DFT results

Crystal, Symmetry, Case, Functional, Remark, Theoretical band-gap energy [eV], experiment
SrMnC2O6, "P312, No. 149", -, r2SCAN+U, -, 3.87, -
Zr7Sr2O16, "R-3, No. 148", -, GW (G0W0 from r2SCAN), -, 6.13, -
ternary skutterudite Ge3Ir2S3, -, -, HSE06, -, 1.58, -
Rb3CsCl4, "Cmmm, No. 65", -, r2SCAN+rVV10, -, 5.45, -
AuAgCs6O2, "P-6m2, No. 187", -, HSE06, -, 2.29, -
Al2GaSc2N5, "R3m, No. 160", -, HSE06, -, 1.80, -
CoMoSi, "P4/nmm, No. 129", -, r²SCAN, -, 0.00, -
CuHf2Ge, "P2_1/m, No. 11", "(010) slab, 7.5 Å thin film", LDA (VWN), -, 0.00, -
Hf3ScO2S2, "P3m1, No. 156", with the lattice vectors of ScHf3C2S2, HSE06, -, 0.00, -
PbBeNa2P2, "P3m1, No. 156", biaxially strained by -2% in the (0001) plane, LDA, -, 0.00, -
Ga5CoTi, "P4/mmm, No. 123", -, r2SCAN+rVV10, -, 0.00, -
Pd7Mo, "C2/m, No. 12", -, r²SCAN, -, 0.00, -
SmNbO4 (samarium orthoniobate), "C2/c, No. 15", -, r2SCAN0, 4f levels left out, 6.39, "band gap 4.95 eV (monoclinic fergusonite, powder, UV-vis diffuse reflectance)"
PuRaCl6, "R-3, No. 148", -, HSE06, -, 2.83, -
PtSi7O16, C2, -, HSE06, -, 2.07, -
VAgP2Se6, "P1, No. 1", -, HSE06, -, 1.53, -
Mg4STe3, Cm, -2% biaxial strain in the (001) plane, HSE06, -, 2.78, -
PbAg2K3F9, "P-3m1, No. 164", -, HSE06, -, 0.00, -
Ge3Bi2SeTe5, "R3m, No. 160", -, LDA, -, 0.00, -
K2MnCl6 (potassium hexachloromanganate(IV)), "Fm-3m, No. 225", -, r2SCAN+U, -, 1.09, -
Sc5SbSe5, "C2/m, No. 12", -, r²SCAN, -, 0.00, -
Ba6Zn2GaIn3, Immm, -, HSE06, -, 0.00, -
Ba24HgHf5O36, "P1, No. 1", -, r2SCAN0, -, 5.09, -
NpCu2O4, "C2/m, No. 12", -, HSE06, -, 0.00, -
CdV4O11, C2/m, -, HSE06, -, 3.63, -
Pd3IrY2, "R-3m, No. 166", external pressure of 8 GPa, LDA, -, 0.00, -
C10H12N2O11S2U, "P-1, No. 2", -, HSE06, -, 4.12, -
Y2NF3, P-4m2, -, DD-RSH-CAM with spin-orbit coupling, -, 4.97, -
AlGa2N2Sb, "P6_3mc, No. 186", external pressure of 1.5 GPa, HSE06+D3(BJ), -, 0.00, -
In4Se3S3, "Cm, No. 8", -, optPBE-vdW, -, 0.75, -
In2Cd2Zn3S8, "F222, No. 22", biaxially strained by -2.4% in the (001) plane, HSEsol, -, 2.30, -
Zn4PdCa2Ge3, "P-4m2, No. 115", -, HSE06, -, 0.00, -